Calculated properties

Task: estimate the r²SCAN result for Fe8MoHf3 in R3m, No. 160.
Answer: Vzz(Mo) -0.21 ×10²¹ V/m², electric field gradient asymmetry η at the molybdenum nucleus 0.00, magnitude of the Mo quadrupole coupling constant 0.110 MHz and highest ν_NQR(Mo) 0.033 MHz

Q: What does HSE06 give for Bi2SmLi3 in P-3m1, No. 164?
A: The undoped thermopower S at 300 K with relaxation time inversely proportional to the DOS is 79 μV/K, the undoped thermopower S at 600 K with relaxation time inversely proportional to the DOS is 81 μV/K and the undoped thermopower S at 900 K with relaxation time inversely proportional to the DOS is 74 μV/K.

Q: What does r²SCAN give for Pt2Co6Si(310) in Cmcm, No. 63?
A: The specific surface energy is 1.91 J/m^2.

Task: estimate the HISS result for Nb5Ta6(100) in C2/m, No. 12 (11.7 Å film).
Answer: calculated bandgap 0.00 eV

Task: estimate the r2SCAN+rVV10 result for amorphous Si86La14 oxynitride with 62% N (remark: a learned potential made the glass).
Answer: mass density 3.523 g/cm^3, Young's modulus (Y) 156.258 GPa, mean cationic coordination number ⟨CN⟩ 4.420, mean bond length ⟨d⟩ 1.910 Å and energy of formation from the elements -1.843 eV atom⁻¹

Task: estimate the HSE12 result for Nb2PbC in P63/mmc.
Answer: near-Fermi-level density of states (DOS, window half-width ≈ 0.2 eV) 0.298 states/eV per atom, GH 77.27 GPa, E_Hill 201.4 GPa, elastic stiffness constant C11 265.0 GPa, elastic stiffness constant C12 96.30 GPa and elastic stiffness constant C13 142.9 GPa

Task: estimate the r2SCAN+SOC result for Fe2YBaO5 in P4/mmm, No. 123.
Answer: orbital magnetic moment of iron with spins along c 0.012 μ_B and orbital moment per Fe atom (M ∥ a) 0.038 μ_B

Task: estimate the r2SCAN+SOC result for p-type transport in CuLuS2 in P3m1, No. 156.
Answer: maximum PF/τ at 300 K 12 ×10¹⁰ W/(m K² s), maximum PF/τ at 600 K 36 ×10¹⁰ W/(m K² s) and maximum PF/τ at 900 K 64 ×10¹⁰ W/(m K² s)

Q: What does HSE06 give for Ga in place of Ge at the interface of NiGe(001) on Ge(001) (1.03×10¹⁴ per cm²) (remark: the contact is strongly strained; an idealized interface; the same calculation in r2SCAN failed its lab check)?
A: The E(Ge site, interior of Ge) − E(main interface site) is 0.77 eV, the E(Ge site, 3rd atomic layer of Ge) − E(main interface site) is 0.41 eV, the energy for Ge-site substitution in the second NiGe atomic layer with respect to the main interfacial site is 0.00 eV, the ΔE vs. main interface site (Ge site, 3rd atomic layer of NiGe) is 0.22 eV and the relative energy (Ge site in bulk-like NiGe vs. main interface site) is 0.29 eV.

Task: estimate the r²SCAN result for ReCa2Na3O6 in C2/m, No. 12.
Answer: distance to the convex hull 45 meV per atom, energy of cohesion 4.95 eV atom⁻¹, ρ 4.74 g/cm^3 and E_form (SOC) -2.278 eV atom⁻¹

Q: What does r²SCAN give for GaCrIr2 in I4/mmm, No. 139?
A: The distance between the nearest iridium and chromium atoms is 2.63 Å and the distance between the nearest iridium and gallium atoms is 2.63 Å.

Q: What does HSE06 give for PdRb3H5 in P4/mbm, No. 127?
A: The calculated direct gap Eg^dir is 3.82 eV and the calculated Eg^SOC is 3.78 eV.

Q: What does r2SCAN+rVV10 shifted to the HSE06 gap give for SbBO3 in Cc, No. 9?
A: The refractive index at 589 nm normal to the ab plane is 1.85, the RI at 589 nm (along a) is 1.97 and the refractive index at 589 nm for light polarized along b is 1.98.

Q: What does r2SCAN+U give for InUCl4 in C2/c?
A: The electron effective mass is 4.30 m_e.

Task: estimate the r²SCAN result for Ga2CaP2 in P63/mmc, No. 194 (at 300 K).
Answer: lattice contribution to the thermal conductivity along a within one grain of size 100 nm 6.6 W m-1 K-1, intragrain lattice thermal conductivity along b for a grain size of 100 nm 6.6 W m-1 K-1 and c-axis κph within one 100 nm crystallite 4.8 W m-1 K-1

Task: estimate the PBEsol result for B19 AuTi in Pmma, No. 51.
Answer: magnetization M 0.26 μB per atom

Task: estimate the r²SCAN result for YFe2BC in Cmcm.
Answer: magnetization M 0.00 μB per atom

Task: estimate the r²SCAN result for VNi4Pt3 in I4/mmm (remark: metallic, and in good metals electrons carry most of the heat).
Answer: Pugh's ductility index (B/G) 2.25, longitudinal elastic wave velocity (vl) 5.00 km s⁻¹, shear-wave speed cs 2.64 km s⁻¹, average speed of sound 2.95 km s⁻¹, Debye temp. 377 K and κph,min 1.1 W m-1 K-1

Q: What does r2SCAN+U+rVV10 give for NiSiF6·6H2O in R-3?
A: The effective density of states in the valence band at 300 K is 1.1e+21 cm⁻³, the spacing between the uppermost valence band and the next one of like spin is 0.00 eV and the separation of the valence-band edges of the two spin channels is 0.28 eV.

Task: estimate the r²SCAN result for ZnTiS3O12 in R3c, No. 161.
Answer: low-frequency dielectric constant 13.2

Task: estimate the HSE06 result for CrCl2(110) in Pnnm, No. 58 (outermost layer Cl, subsurface Cl and 2 Cr, from the bulk band edges).
Answer: surface EA 3.62 eV

Task: estimate the r²SCAN result for PbRbI3 in I4/mcm, No. 140.
Answer: cell volume per atom 48.0 Å³ per atom

Task: estimate the r2SCAN+rVV10 result for C11H4F3NS in P-1, No. 2.
Answer: cell volume per atom 11.1 Å³ per atom
As measured, it has a volume of 11.55 Å³/atom (150 K, diffraction).

Task: estimate the r2SCAN with HSE06 band edges result for Pd3Sn deposited on 4H-SiC(0001) (remark: this method failed its lab check).
Answer: n-type Schottky barrier height 1.51 eV and p-type Schottky barrier height 1.62 eV